[measured] Gd6FeBi2 (P-62m, Z = 1, polycrystal, 295 K, X-ray diffraction): unit cell volume = 257.2 Å³, or 28.58 Å³ per atom
[measured] NpAs (Fm-3m, 8 atoms per cell, 300 K): unit cell volume = 199 Å³, or 24.87 Å³ per atom
[measured] VInTe2O8 (P21/c, Z = 4, 200 K, diffraction): unit cell volume = 676.3 Å³, or 14.09 Å³ per atom
[measured] TlHgAsS3 (Cmce, Z = 8, diffraction): unit cell volume = 1201 Å³, or 25.02 Å³ per atom
[measured] CaClOH (P63mc, Z = 2, X-ray powder diffraction): unit cell volume = 128.1 Å³, or 16.01 Å³ per atom
[measured] Ca2Y2Si4H2CO16 (Pnma, 108 atoms per cell, diffraction): unit cell volume = 1258 Å³, or 11.65 Å³ per atom
[measured] Hg3SO6 (P3121, Z = 3, X-ray oscillation and Weissenberg photographs): unit cell volume = 431.3 Å³, or 14.38 Å³ per atom
[measured] K2Mn3V2H2O10 (C2/m, 38 atoms per cell, 293 K, diffraction): unit cell volume = 487.5 Å³, or 12.83 Å³ per atom